Computed values

r²SCAN+SOC predicts that Ti4CoAg3 (P4/mmm) has a net magnetization of 0.5 μ_B/atom.
r²SCAN+U+rVV10 shifted to the HSE06 gap gives K3Fe2Cl9 (P-3m1) an ordinary index no at 589 nm (E ⊥ c) of 2.04 and a refractive index for 589 nm light polarised parallel to the c-axis of 2.01.
HSE gives Al₂O₃ (Cm) a calculated Eg^dir of 5.58 eV. When Al2O3 (α, R-3c) is measured, the band gap is 8.8 eV (direct).
r²SCAN gives C14 TaCo₂ (+2.4% biaxial strain in the (10-10) plane) a near-Fermi-level density of states (DOS, window half-width ≈ 0.4 eV) of 1.388 states/eV per atom, a total energy per atom referenced to zero strain of 20.01 meV/atom and a direction-averaged in-plane stress σip (positive for tension) of 10.56 GPa.
r²SCAN predicts that 3C-SiC (F-43m) has a calculated bandgap of 1.7 eV. Experimentally, it has a band gap of 2.4 eV (3C, 300 K).
GGA-PBEsol gives ordered Cs₀.₅Rb₀.₅AuTeSe₂ (C2) (+1% uniaxial strain along [100]) (remark: without LO-TO splitting) a highest-frequency Γ mode without LO–TO splitting of 229 cm-1.
r²SCAN gives a self-trapped hole polaron in SrLaGaO₄ (I4mm) a stabilisation energy of the self-trapped state of 0.59 eV, a height of the level above the top of the valence band of 1.53 eV, a lattice deformation energy of 0.94 eV and a hopping barrier of 0.18 eV.
r²SCAN + SOC gives LaCuZnP₂ (P3m1) (remark: The undoped crystal's own electrons and holes change the coefficient by 10 μV/K or more up to 10¹⁸ per cm³ at 300 K, up to 10¹⁹ at 600 K and up to 10²⁰ at 900 K, and the second set's often at heavier doping and lower temperature too. Those values, of which some even have their sign reversed, hang on the gap, and on giving electrons and holes the same relaxation time. r2SCAN usually makes a gap too narrow. HSE06 gives these bands a gap of 0.48 eV) a relaxation-time-normalized electrical conductivity of the undoped crystal at room temperature of 0.023 ×10¹⁸ per Ω m s, a relaxation-time-normalized electrical conductivity of the undoped crystal at 600 K of 0.72 ×10¹⁸ per Ω m s and a relaxation-time-normalized electrical conductivity of the undoped crystal at 900 K of 2.8 ×10¹⁸ per Ω m s.
r²SCAN+rVV10 gives Ag(001) on 4H-structured SiC(112̄0) (remark: this method failed its lab check) a work of separation of 1.86 J m-2, a min(W_sep, 2γ_metal) of 1.86 J m-2 and a contact angle (CA) of 64 deg. In experiments on Ag on SiC, the work of adhesion is 0.31 J/m² (ceramic, 1283 K, liquid metal with 4.8 at% Si, reaction-bonded SiC, sessile drop contact angle).
r²SCAN predicts that a neutral lanthanum vacancy in LaZnGa (P6₃/mmc) (La-rich) (remark: Another defect let the crystal relax to a form that is 20 meV per atom lower, so the crystal is unstable at 0 K, and these numbers are for the undistorted form) has an E_f of 3.2 eV.
HISS predicts that VMnAl₂ (F4̄3m) (-2% uniaxial strain along [110]) has a volume of 13 Å^3/atom.
HSE gives Ag2O3 (Fdd2) a lowest optical phonon frequency at Γ (imaginary shown as negative) of 116.1 cm-1.
r²SCAN gives ordered In₀.₅Ga₂.₅Sn₂ (P4/mmm) a Drude plasma frequency of 10.03 eV, a root mean square (RMS) electron velocity on the Fermi surface of 14.0 ×10⁵ m/s, a ρλ of 7.17 ×10⁻¹⁶ Ω m², a smallest principal plasma frequency of 9.90 eV, a Drude plasma energy (maximum over directions) of 10.10 eV and an electrical resistivity times electron mean free path (ρ·λ) for transport along the best axis of 7.00 ×10⁻¹⁶ Ω m².
r²SCAN+U gives Sr₂CoMoO₆ (C2/m) an E_hull of 0.0 meV/atom and a volumetric mass density of 5.71 g/cm^3.
HSE06 with r²SCAN's spin-orbit shift gives WSe₂/MoSeS bilayer a calculated Eg(MoSeS) of 1.938 eV and a calculated Eg(WSe₂) of 1.720 eV.
r²SCAN shifted to the HSE06 gap predicts that Ag₂PbZrF₈ (Pmmm) has a long-wavelength refractive index of 1.69, a clamped-ion dielectric permittivity ε(∞) of 2.85, a n at 589 nm of 1.71, a static electronic birefringence of 0.009, an optical birefringence at 589 nm of 0.011 and a Vd of 46.
r²SCAN gives the inner-shell 3d electrons of La atoms in LaV₃O₉ (P2₁/m) (reference: fcc lanthanum, in space group 225) an initial-state BE shift of -2.87 eV.
r²SCAN with HSE06 band edges gives Er on Mg's site in MgSeO4 (Cmcm) (in equilibrium with the phases into which the crystal would decompose) an energy of formation for net charge +1 with the electron chemical potential at the VBM of -1.54 eV and an energy of formation for net charge -1 with the electron chemical potential at the VBM of 6.23 eV.
r²SCAN+rVV10 gives Li₂AgPuCl₈ (P1̄) an effective mass mn* for electrons 4° away from [11̄0] of 3.8 m_0 and an effective electron mass at 3° to the c direction of 4.5 m_0.
r²SCAN gives Li₂O₂ (P6̄2m) (remark: without LO-TO splitting) a highest-frequency Γ mode without LO–TO splitting of 895 cm-1. In the lab, Li2O2 (P63/mmc) shows a highest zone-centre phonon of 790 cm⁻¹ (powder, Raman).
HSE gives RbP₂IO₈ (C2/m) a calculated bandgap of 3.7 eV.
r²SCAN gives a random solid solution of LaCuRhSi₂ (I4/mmm) an average copper–silicon nearest-neighbour (NN) separation of 2.43 Å and an average rhodium–silicon nearest-neighbour (NN) separation of 2.42 Å.
r²SCAN predicts that NiRh₃ (Pmmm) has a real part of the relative permittivity at 633 nm of -33 and an imaginary dielectric function ε2(633 nm) of 32.
v2-sregTM predicts that ZrIr₂Si(001) surface (Cmcm) (13.8 Å film) has a calculated bandgap of 0.0 eV.
r²SCAN gives Mg₃Rh₂Ag₃ (P6̄2m) an electric field gradient Vzz at Ag of 6.13 ×10²¹ V/m² and a η of the EFG at Ag of 0.31.
r²SCAN predicts that LaIrSi2 (R-3m) has a real part of the relative permittivity at 633 nm of 1.6 and an imaginary dielectric function ε2(633 nm) of 12.
r²SCAN predicts that SrMg₄In₈ (I4/mmm) has a shear elastic modulus of 13.7 GPa, an elastic modulus (E) of 37.0 GPa, a ν of 0.35, a volumetric mass density of 5.59 g/cm^3, a bulk modulus (K) of 42.0 GPa and a universal anisotropy of 0.06.
r²SCAN predicts that Ni₄Sn₃Sb(001) surface (Pmm2) (Sn-terminated, with 2 Ni and Sb beneath and, on the other side, Sn-terminated, with 2 Ni and Sn beneath) has an avg. surface energy γs of 1.25 J m-2 and an average of the principal surface stresses (mean of both faces, tension positive) of -0.7 N/m.
r²SCAN+rVV10 gives LaO (Fddd) a shear elastic modulus of 28.2 GPa, an elastic modulus (E) of 73.0 GPa, a ν of 0.29, a volumetric mass density of 5.14 g/cm^3, a bulk modulus (K) of 53.1 GPa and a universal anisotropy of 0.71.
r²SCAN+rVV10 predicts that MoₓW₁₋ₓTe₂ (x = 0.75)/SnS₂ bilayer (remark: unreliable, as it has next to no gap) has an Eb of 14.7 meV/Å^2, an interlayer spacing of 3.65 Å and a potential step due to the interface dipole of -0.0909 eV.
r²SCAN shifted to the HSE06 gap + SOC predicts that Cs₂Cd₂Po₂S (C2/m) has a calculated onset–gap separation (E_onset − E_gap) of 0.13 eV, a direct absorption edge (α = 10 μm⁻¹) of 2.17 eV, a direct absorption coefficient at 589 nm of 8.5 per μm and an ideal solar cell efficiency η (thickness L = 0.5 μm, direct absorption) of 29.9 %.
r²SCAN gives Rh₃Cu₄ (I4/mmm) a relative change in magnetic moment per unit volumetric strain, (dM/M)/(dV/V) of 2.74 and a bulk modulus (K) of 198 GPa.